[HSE06] diamond cubic Si (Fd-3m), S on Si's site next to Sn on Si's site (remark: shallow levels aren't counted): highest stable charge = 2 e, lowest stable charge = 0 e
[r2SCAN] Y3Ir8In (R3m), 193Ir Mössbauer spectrum: mean isomer shift against Ir metal = 0.84 mm/s
[r²SCAN+U] Sr2MnSbO6 (I4/m), at 600 K: median free path (heat carriers) = 7.6 nm, median speed (heat carriers) = 3.0 km/s, median lifetime (heat carriers) = 2.4 ps
[HSE06] Zn2(PO4)(OH) (P-1): calculated band gap = 5.4 eV
[r²SCAN+rVV10 shifted to the HSE06 gap] K2ZnTe2 (Ibam): onset of direct absorption at 1 per μm = 3.31 eV, calculated onset above band gap = 0.41 eV, onset of direct absorption at 10 per μm = 3.61 eV, direct absorption at 589 nm = 0.00 per μm, efficiency of an ideal solar cell 0.5 μm thick by direct absorption = 2.3 %
[HSE06] CsAuZnTe2 (Cmme): energy of formation = -0.7 eV per atom
[r²SCAN+rVV10 shifted to the HSE06 gap] Tl2PbPaCl8 (Pmmm): refractive index at long wavelengths = 1.90, electronic permittivity = 3.61, refractive index at 589 nm = 1.94, birefringence at long wavelengths = 0.021, birefringence at 589 nm = 0.022, Abbe number = 33
[r2SCAN] V12MoAl3 (Pmmm): hydrostatic bulk modulus = 165 GPa
[r²SCAN+rVV10] UOBr3 (P42/mnm): energy above hull = 6 meV/atom, cohesive energy = 4.68 eV/atom, density = 5.52 g/cm³, formation energy with spin-orbit coupling = -2.048 eV/atom [experimental value: UOBr3 (phase not stated): formation enthalpy -947.7 kJ/mol, or -1.964 eV/atom (298 K)]
[r2SCAN] crystalline Os–HfO2 interface (remark: a learned potential made the glass; this method failed its lab check): effective work function = 4.443 eV
[r²SCAN with HSE06 band edges] NbRhGe (F-43m), Al dopant on a Ge site (Al_Ge), growth conditions most conducive to defect formation: formation energy with Fermi level at valence band top (charge 0) = 1.95 eV, formation energy with Fermi level at valence band top (charge -1) = 1.96 eV
[r2SCAN] AuRuO2 (P-421m): density = 10.91 g/cm³, energy above competing phases = 77 meV/atom, cohesive energy = 4.67 eV/atom, states at Fermi level = 0.37 per eV per atom
[r2SCAN] ZnCrO4 (Cmcm), at 600 K: lattice thermal conductivity = 2.4 W/(m K), isotopically pure lattice thermal conductivity = 2.4 W/(m K), lattice thermal conductivity in 100 nm grains = 2.2 W/(m K), lattice thermal diffusivity = 0.78 mm²/s, isochoric heat capacity = 3.13 MJ/(m³ K), heat capacity weighted anharmonic linewidth percent of frequency = 6.5
[r²SCAN+rVV10] C6H10N4O (P-1): mean Bader basin volume (C) = 9.2 Å³, mean Bader basin volume (H) = 4.9 Å³, mean Bader basin volume (O) = 16.2 Å³, mean Bader basin volume (N) = 17.9 Å³
[r2SCAN] SrLa2Mg3 (P4/mmm): wavelength (dip in reflectance) = 440 nm, reflectance (dip in reflectance) = 52 %
[r2SCAN] SrBiO3 (P21/c): electronic permittivity = 7.00, ionic permittivity = 23.5, refractive index = 2.65, birefringence = 0.076, reflectance below the gap = 0.204, electronic polarisability = 12.3 Å³ per formula unit
[r2SCAN] CdHfN2 (I41/amd), on the lattice of ZnHfN2: calculated band gap = 1.2 eV
[r²SCAN with HSE06 band edges] Ba2CaPd3O6 (Fmmm), Co on Pd's site, site 8g at 0.33 0 0, in the growth that favours it most (remark: further charges may be stable): formation energy with Fermi level at valence band top (charge +1) = -0.89 eV, formation energy with Fermi level at valence band top (charge 0) = 0.51 eV, formation energy with Fermi level at valence band top (charge -1) = 3.08 eV
[r²SCAN+rVV10 with HSE06 band edges] BaAl2Te4 (P4/nbm), F dopant on a Te site (F_Te), growth conditions most conducive to defect formation: formation energy with Fermi level at valence band top (charge +1) = 0.28 eV, formation energy with Fermi level at valence band top (charge 0) = 2.08 eV, formation energy with Fermi level at valence band top (charge -1) = 4.20 eV
[r2SCAN] Pd2AgBi2 (Immm): interband ε2 (0.5 eV) = 62, interband ε2 (0.75 eV) = 39, interband ε2 (1 eV) = 35, interband ε2 (1.25 eV) = 34, interband ε2 (1.5 eV) = 31, interband ε2 (2 eV) = 19
[r2SCAN] ZnIn6Ga3 (P21/c): energy of formation = 0.0 eV per atom
[HSE12] Ga3P2As (P-4m2): calculated smallest direct gap = 2.373 eV
[r²SCAN+SOC] GeAsSe (Pnna), valence-band holes: Seebeck coefficient at 900 K (doping 1e+18 per cm³) = 775 μV/K, Seebeck coefficient at 900 K (doping 1e+19 per cm³) = 576 μV/K, Seebeck coefficient at 900 K (doping 1e+20 per cm³) = 378 μV/K, Seebeck coefficient at 900 K (doping 1e+21 per cm³) = 178 μV/K
[r²SCAN+rVV10] Ga(HF2)F2 (Immm): calculated band gap = 6.5 eV
[r²SCAN+U] ScGa2MoO6 (C2/c): Curie Weiss temperature = -18 K
[r2SCAN] HfZrC (C2/m): states at the Fermi level = 0.60 per eV per atom
[r2SCAN] HfPt5Au2 (I4/mmm): states at the Fermi level per eV per atom of its element (Hf 5d) = 0.37, states at the Fermi level per eV per atom of its element (Pt 5d) = 0.57, states at the Fermi level per eV per atom of its element (Au 5d) = 0.18
[r2SCAN] Cu4Zn3Al2 (P-3m1): nearest neighbours (Cu–Zn) = 2.50 Å, nearest neighbours (Cu–Al) = 2.53 Å
[r²SCAN+rVV10] CaYbSbI (R3m): quadrupole coupling size (Sb) = 64.0 MHz, highest NQR line (Sb) = 19.2 MHz, field gradient Vzz (I) = -5.14 ×10²¹ V/m², field gradient's asymmetry (I) = 0.00, quadrupole coupling size (I) = 85.6 MHz, highest NQR line (I) = 25.7 MHz
[r²SCAN+rVV10] monoclinic YNbO4(22-1) deposited on rhombohedral YOF(0001): work of separation = 1.88 J/m², shortest distance across = 2.26 Å, interface dipole = 0.54 eV
[r²SCAN+DMFT at 600 K with no U on the anions] NiWO4 (P2/c): photon energy at which an insulator's absorption reaches 5 per μm by DMFT = 3.4 eV, solar absorptance of an insulator's 200 nm film by DMFT = 3 %, absorption coefficient at 633 nm by DMFT = 0.0 per μm, reflectance at 633 nm by DMFT = 17 %, gap of the paramagnet in DMFT's optics = 3.2 eV [experimental value: band gap 3.0 eV (monoclinic wolframite, powder, 300 K, optical absorption)]
[r2SCAN] Sc3IrO6 (R-3): distance to the next valence band = 0.00 eV